Calculated properties

[rev-vdW-DF2] CsNiRhCl6 [P-31m]: largest spin moment on one atom = 1.229 μB
[DFT (LDA)] rhombohedral bismuth ferrite: largest spin moment on one atom = 3.453 μB; vs experiment: ordered moment 3.9 μB (for Fe, give or take 0.2, including the spin that spreads onto neighbouring oxygen, at 5 K, by inelastic neutron scattering, on a single crystal)
[DFT (LDA)] oxygen [P42/mnm], under 4.5 GPa: largest spin moment on one atom = 0.622 μB
[HLE16] MgV4S8 [F-43m], (001)-oriented surface, thickness t = 9.7 Å: largest spin moment on one atom = 2.286 μB
[DFT-PBEsol] europium hydride bromide [P4/nmm], (100)-oriented surface, thickness t = 6.1 Å: largest spin moment on one atom = 6.737 μB
[LC-ωPBE] Sr2CoZnO2Se2 [P3m1] (remark: not the ground state): largest spin moment on one atom = 2.572 μB
[RS-DDH] GdGa3O6 [R3], uniaxial strain ε = -2.4% along [0001]: largest spin moment on one atom = 6.842 μB
[PBEsol+SOC] BaSrLaFeO6 [F-43m] (remark: not the ground state): largest spin moment on one atom = 2.393 μB, largest orbital moment on one atom, in size = 0.006 μB
[MGGAC] Ag2CoGeSe4 [Pmn21] (remark: not the ground state): largest spin moment on one atom = 2.417 μB
[rVV10] PbFe4As10O22 [P-1], +0.5% biaxial strain in the (001) plane (remark: not the ground state): largest spin moment on one atom = 3.922 μB, energy relative to the unstrained cell = 0.125 meV/atom, mean in-plane stress, positive in tension = 0.275 GPa
[N12] MoPO5 [C2/c], under 8 GPa: largest spin moment on one atom = 0.802 μB
[DFT-PBEsol] copper(II) tantalate [Imm2]: largest spin moment on one atom = 0.577 μB
[vdW-DF-cx] CoSnF6 [I4/m], ferromagnetic: largest spin moment on one atom = 2.645 μB